According to r2SCAN, Mn2Au (I4/mmm) (remark: metallic, and in good metals electrons carry most of the heat) has an electronic contribution to the thermal conductivity (WF law, PBEsol, 300 K) of 43 W/m·K, a B/G of 2.04, a longitudinal acoustic velocity of 4.13 km/s, a transverse acoustic velocity of 2.25 km/s, an average sound speed v_avg of 2.51 km/s, a θD of 299 K and a glass limit of κ_lat of 0.77 W/m·K.
According to r2SCAN, epsilon-Cu₃Sn (Pmmn, No. 59) (T = 300 K) (remark: metallic, and in good metals electrons carry most of the heat; the lattice part leaves out scattering by electrons, so may be too high) has an electronic part of the thermal conductivity at 300 K derived from the electrical resistivity via the W–F law of 120 W/m·K, a κL along a of 2.4 W/m·K, a κ_lat (b axis) of 1.8 W/m·K and a lattice thermal conductivity along the c axis of 1.5 W/m·K. When Cu3Sn (Pmmn) is measured, the thermal conductivity is 70.4 W/(m K) (orthorhombic Cu3Ti type).
At the r2SCAN level, FeSi-type AlPt (T = 300 K) (remark: metallic, and in good metals electrons carry most of the heat; the lattice part leaves out scattering by electrons, so may be too high) shows an electronic part of the thermal conductivity at 300 K derived from the electrical resistivity via the W–F law of 32 W/m·K, a lattice thermal conductivity κL of 6.9 W/m·K, a κL (isotopically pure) of 7.0 W/m·K, a phonon thermal conductivity for a grain size of 100 nm of 4.6 W/m·K, a phonon thermal diffusivity Dph of 2.7 mm²/s, a CV/V of 2.60 MJ/(m³ K) and a heat-capacity-weighted anharmonic linewidth (% of frequency) of 1.1.
According to r2SCAN, YSc2Pd3 (P4/mmm) (remark: metallic, and in good metals electrons carry most of the heat) has an electronic part of the thermal conductivity at 300 K derived from the electrical resistivity via the W–F law of 55 W/m·K, a B/G of 3.02, a longitudinal acoustic velocity of 4.71 km/s, a transverse acoustic velocity of 2.26 km/s, an average sound speed v_avg of 2.54 km/s, a θD of 283 K and a glass limit of κ_lat of 0.72 W/m·K.
According to r2SCAN, GeSi₃Ti₂ (C222₁, No. 20) (T = 300 K) (remark: metallic, and in good metals electrons carry most of the heat; the lattice part leaves out scattering by electrons, so may be too high) has an electronic part of the thermal conductivity at 300 K derived from the electrical resistivity via the W–F law of 58 W/m·K, a lattice thermal conductivity κL of 11 W/m·K, a κL (isotopically pure) of 12 W/m·K, a phonon thermal conductivity for a grain size of 100 nm of 6.2 W/m·K, a phonon thermal diffusivity Dph of 4.5 mm²/s, a CV/V of 2.52 MJ/(m³ K) and a heat-capacity-weighted anharmonic linewidth (% of frequency) of 0.58.
At the r2SCAN level, GaY₃Zn₂ (P-3m1, No. 164) (remark: metallic, and in good metals electrons carry most of the heat) shows an electronic part of the thermal conductivity at 300 K derived from the electrical resistivity via the W–F law of 16 W/m·K, a B/G of 1.64, a longitudinal acoustic velocity of 4.63 km/s, a transverse acoustic velocity of 2.69 km/s, an average sound speed v_avg of 2.98 km/s, a θD of 313 K and a glass limit of κ_lat of 0.69 W/m·K.
According to r2SCAN, CuTi₂ (I4/mmm, No. 139) (T = 300 K) (remark: metallic, and in good metals electrons carry most of the heat; the lattice part leaves out scattering by electrons, so may be too high) has an electronic part of the thermal conductivity at 300 K derived from the electrical resistivity via the W–F law of 28 W/m·K, a lattice thermal conductivity κL of 7.9 W/m·K, a κL (isotopically pure) of 8.0 W/m·K, a phonon thermal conductivity for a grain size of 100 nm of 6.0 W/m·K, a phonon thermal diffusivity Dph of 3.1 mm²/s, a CV/V of 2.52 MJ/(m³ K) and a heat-capacity-weighted anharmonic linewidth (% of frequency) of 2.1.
At the r2SCAN+rVV10 level, HgIn₄Te₃ (P2/c, No. 13) (remark: metallic, and in good metals electrons carry most of the heat) shows a κe at 300 K (Wiedemann–Franz, r2SCAN) of 5.9 W/m·K, a B/G of 3.19, a longitudinal acoustic velocity of 2.76 km/s, a transverse acoustic velocity of 1.30 km/s, an average sound speed v_avg of 1.46 km/s, a θD of 141 K and a glass limit of κ_lat of 0.31 W/m·K.
According to r2SCAN, Hf₂Te (C2/m, No. 12) (remark: metallic, and in good metals electrons carry most of the heat) has an electronic part of the thermal conductivity at 300 K derived from the electrical resistivity via the W–F law of 6.3 W/m·K, a B/G of 2.02, a longitudinal acoustic velocity of 3.56 km/s, a transverse acoustic velocity of 1.94 km/s, an average sound speed v_avg of 2.17 km/s, a θD of 223 K and a glass limit of κ_lat of 0.50 W/m·K.
According to r2SCAN, HfSnZn₂ (P4/mmm, No. 123) (remark: metallic, and in good metals electrons carry most of the heat) has an electronic part of the thermal conductivity at 300 K derived from the electrical resistivity via the W–F law of 63 W/m·K, a B/G of 1.76, a longitudinal acoustic velocity of 4.32 km/s, a transverse acoustic velocity of 2.46 km/s, an average sound speed v_avg of 2.73 km/s, a θD of 311 K and a glass limit of κ_lat of 0.75 W/m·K.
At the r2SCAN level, CuGa₂LaMg (I-4m2, No. 119) (remark: metallic, and in good metals electrons carry most of the heat) shows an electronic part of the thermal conductivity at 300 K derived from the electrical resistivity via the W–F law of 36 W/m·K, a B/G of 1.64, a longitudinal acoustic velocity of 4.68 km/s, a transverse acoustic velocity of 2.71 km/s, an average sound speed v_avg of 3.01 km/s, a θD of 328 K and a glass limit of κ_lat of 0.75 W/m·K.
At the r2SCAN level, ScMgIrPt (P4mm) (remark: metallic, and in good metals electrons carry most of the heat) shows an electronic part of the thermal conductivity at 300 K derived from the electrical resistivity via the W–F law of 68 W/m·K, a B/G of 2.11, a longitudinal acoustic velocity of 4.63 km/s, a transverse acoustic velocity of 2.49 km/s, an average sound speed v_avg of 2.78 km/s, a θD of 329 K and a glass limit of κ_lat of 0.84 W/m·K.
According to r2SCAN, As₂Ru₂Sr (I4/mmm, No. 139) (remark: metallic, and in good metals electrons carry most of the heat) has an electronic part of the thermal conductivity at 300 K derived from the electrical resistivity via the W–F law of 20 W/m·K, a B/G of 1.98, a longitudinal acoustic velocity of 4.38 km/s, a transverse acoustic velocity of 2.41 km/s, an average sound speed v_avg of 2.69 km/s, a θD of 295 K and a glass limit of κ_lat of 0.70 W/m·K. Experimentally, As2Ru2Sr (I4/mmm) has a Debye temperature of 271 K (ThCr2Si2-type tetragonal, ceramic, calorimetric, low-temperature heat capacity).
At the r2SCAN level, Au₃InPd₄ (I4/mmm, No. 139) (remark: metallic, and in good metals electrons carry most of the heat) shows an electronic part of the thermal conductivity at 300 K derived from the electrical resistivity via the W–F law of 150 W/m·K, a B/G of 3.72, a longitudinal acoustic velocity of 3.90 km/s, a transverse acoustic velocity of 1.74 km/s, an average sound speed v_avg of 1.96 km/s, a θD of 230 K and a glass limit of κ_lat of 0.64 W/m·K.
According to r2SCAN, orthorhombic BFe₃ (T = 300 K) (remark: metallic, and in good metals electrons carry most of the heat; the lattice part leaves out scattering by electrons, so may be too high) has an electronic contribution to the thermal conductivity (WF law, PBEsol, 300 K) of 7.5 W/m·K, a lattice thermal conductivity κL of 12 W/m·K, a κL (isotopically pure) of 12 W/m·K, a phonon thermal conductivity for a grain size of 100 nm of 8.0 W/m·K, a phonon thermal diffusivity Dph of 3.4 mm²/s, a CV/V of 3.46 MJ/(m³ K) and a heat-capacity-weighted anharmonic linewidth (% of frequency) of 0.72.
According to r2SCAN, YZr₃ (P6₃/mmc, No. 194) (remark: metallic, and in good metals electrons carry most of the heat) has an electronic part of the thermal conductivity at 300 K derived from the electrical resistivity via the W–F law of 15 W/m·K, a B/G of 1.87, a longitudinal acoustic velocity of 4.71 km/s, a transverse acoustic velocity of 2.63 km/s, an average sound speed v_avg of 2.93 km/s, a θD of 297 K and a glass limit of κ_lat of 0.64 W/m·K.
According to r2SCAN, CuMgPt₆ (Fm-3m, No. 225) (remark: metallic, and in good metals electrons carry most of the heat) has an electronic part of the thermal conductivity at 300 K derived from the electrical resistivity via the W–F law of 66 W/m·K, a B/G of 2.88, a longitudinal acoustic velocity of 4.31 km/s, a transverse acoustic velocity of 2.10 km/s, an average sound speed v_avg of 2.36 km/s, a θD of 286 K and a glass limit of κ_lat of 0.79 W/m·K.
According to r2SCAN, C₂HfTi (R-3m, No. 166) (remark: metallic, and in good metals electrons carry most of the heat) has an electronic part of the thermal conductivity at 300 K derived from the electrical resistivity via the W–F law of 53 W/m·K, a B/G of 1.32, a longitudinal acoustic velocity of 7.40 km/s, a transverse acoustic velocity of 4.54 km/s, an average sound speed v_avg of 5.01 km/s, a θD of 664 K and a glass limit of κ_lat of 1.8 W/m·K.
At the r2SCAN level, AlB₈Mg₃ (P6/mmm, No. 191) (remark: metallic, and in good metals electrons carry most of the heat) shows an electronic part of the thermal conductivity at 300 K derived from the electrical resistivity via the W–F law of 130 W/m·K, a B/G of 1.25, a longitudinal acoustic velocity of 11.0 km/s, a transverse acoustic velocity of 6.87 km/s, an average sound speed v_avg of 7.57 km/s, a θD of 1075 K and a glass limit of κ_lat of 3.1 W/m·K.
At the r2SCAN level, CTa₂ (Pnnm, No. 58) (remark: metallic, and in good metals electrons carry most of the heat) shows an electronic part of the thermal conductivity at 300 K derived from the electrical resistivity via the W–F law of 35 W/m·K, a B/G of 1.81, a longitudinal acoustic velocity of 5.64 km/s, a transverse acoustic velocity of 3.18 km/s, an average sound speed v_avg of 3.53 km/s, a θD of 439 K and a glass limit of κ_lat of 1.2 W/m·K.
According to r2SCAN, TiNiSi-type CoGeMn (remark: metallic, and in good metals electrons carry most of the heat) has an electronic contribution to the thermal conductivity (WF law, PBEsol, 300 K) of 22 W/m·K, a B/G of 2.36, a longitudinal acoustic velocity of 5.47 km/s, a transverse acoustic velocity of 2.85 km/s, an average sound speed v_avg of 3.19 km/s, a θD of 404 K and a glass limit of κ_lat of 1.1 W/m·K.
At the r2SCAN level, BaZn₅ (Cmcm, No. 63) (remark: metallic, and in good metals electrons carry most of the heat) shows an electronic part of the thermal conductivity at 300 K derived from the electrical resistivity via the W–F law of 22 W/m·K, a B/G of 1.72, a longitudinal acoustic velocity of 3.95 km/s, a transverse acoustic velocity of 2.26 km/s, an average sound speed v_avg of 2.51 km/s, a θD of 277 K and a glass limit of κ_lat of 0.65 W/m·K.
At the r2SCAN level, B13C2 (R-3m) (at 300 K) (remark: metallic, and in good metals electrons carry most of the heat; the lattice part leaves out scattering by electrons, so may be too high) shows an electronic part of the thermal conductivity at 300 K derived from the electrical resistivity via the W–F law of 16 W/m·K, a lattice thermal conductivity κL of 100 W/m·K, a κL (isotopically pure) of 120 W/m·K, a phonon thermal conductivity for a grain size of 100 nm of 35 W/m·K, a phonon thermal diffusivity Dph of 40 mm²/s, a CV/V of 2.53 MJ/(m³ K) and a heat-capacity-weighted anharmonic linewidth (% of frequency) of 0.20.
At the r2SCAN level, InPtTi₆ (Pm-3, No. 200) (remark: metallic, and in good metals electrons carry most of the heat) shows an electronic part of the thermal conductivity at 300 K derived from the electrical resistivity via the W–F law of 10 W/m·K, a B/G of 2.04, a longitudinal acoustic velocity of 5.39 km/s, a transverse acoustic velocity of 2.94 km/s, an average sound speed v_avg of 3.28 km/s, a θD of 380 K and a glass limit of κ_lat of 0.95 W/m·K.
According to r2SCAN, Ge₄LaRh₆ (P-6m2, No. 187) (remark: metallic, and in good metals electrons carry most of the heat) has an electronic part of the thermal conductivity at 300 K derived from the electrical resistivity via the W–F law of 26 W/m·K, a B/G of 2.30, a longitudinal acoustic velocity of 5.46 km/s, a transverse acoustic velocity of 2.86 km/s, an average sound speed v_avg of 3.20 km/s, a θD of 381 K and a glass limit of κ_lat of 0.99 W/m·K.
At the r2SCAN level, Mg₂SrY (P4/mmm, No. 123) (remark: metallic, and in good metals electrons carry most of the heat) shows an electronic part of the thermal conductivity at 300 K derived from the electrical resistivity via the W–F law of 16 W/m·K, a B/G of 1.70, a longitudinal acoustic velocity of 4.28 km/s, a transverse acoustic velocity of 2.45 km/s, an average sound speed v_avg of 2.73 km/s, a θD of 256 K and a glass limit of κ_lat of 0.51 W/m·K.
At the r2SCAN level, GeSc₂ (P4/nmm, No. 129) (remark: metallic, and in good metals electrons carry most of the heat) shows an electronic part of the thermal conductivity at 300 K derived from the electrical resistivity via the W–F law of 12 W/m·K, a B/G of 1.39, a longitudinal acoustic velocity of 6.12 km/s, a transverse acoustic velocity of 3.71 km/s, an average sound speed v_avg of 4.10 km/s, a θD of 445 K and a glass limit of κ_lat of 1.0 W/m·K.
According to r2SCAN, Si₆TiV₂ (C222, No. 21) (remark: metallic, and in good metals electrons carry most of the heat) has an electronic part of the thermal conductivity at 300 K derived from the electrical resistivity via the W–F law of 38 W/m·K, a B/G of 1.15, a longitudinal acoustic velocity of 9.12 km/s, a transverse acoustic velocity of 5.78 km/s, an average sound speed v_avg of 6.36 km/s, a θD of 806 K and a glass limit of κ_lat of 2.1 W/m·K.
According to r2SCAN, CrPt₈ (I4/mmm, No. 139) (remark: metallic, and in good metals electrons carry most of the heat) has an electronic contribution to the thermal conductivity (WF law, PBEsol, 300 K) of 56 W/m·K, a B/G of 3.52, a longitudinal acoustic velocity of 4.24 km/s, a transverse acoustic velocity of 1.93 km/s, an average sound speed v_avg of 2.17 km/s, a θD of 262 K and a glass limit of κ_lat of 0.74 W/m·K.
According to r2SCAN, Al₃Sc₄ (P6/mmm, No. 191) (remark: metallic, and in good metals electrons carry most of the heat) has an electronic part of the thermal conductivity at 300 K derived from the electrical resistivity via the W–F law of 16 W/m·K, a B/G of 1.61, a longitudinal acoustic velocity of 6.75 km/s, a transverse acoustic velocity of 3.94 km/s, an average sound speed v_avg of 4.37 km/s, a θD of 477 K and a glass limit of κ_lat of 1.1 W/m·K.
At the r2SCAN level, Cu3GeSe4 (I-42m) (remark: metallic, and in good metals electrons carry most of the heat) shows an electronic part of the thermal conductivity at 300 K derived from the electrical resistivity via the W–F law of 25 W/m·K, a B/G of 2.74, a longitudinal acoustic velocity of 4.33 km/s, a transverse acoustic velocity of 2.15 km/s, an average sound speed v_avg of 2.41 km/s, a θD of 260 K and a glass limit of κ_lat of 0.63 W/m·K.
According to r2SCAN, As₂Ti₆Zn (P-62m, No. 189) (remark: metallic, and in good metals electrons carry most of the heat) has an electronic part of the thermal conductivity at 300 K derived from the electrical resistivity via the W–F law of 12 W/m·K, a B/G of 1.78, a longitudinal acoustic velocity of 6.50 km/s, a transverse acoustic velocity of 3.68 km/s, an average sound speed v_avg of 4.09 km/s, a θD of 483 K and a glass limit of κ_lat of 1.2 W/m·K.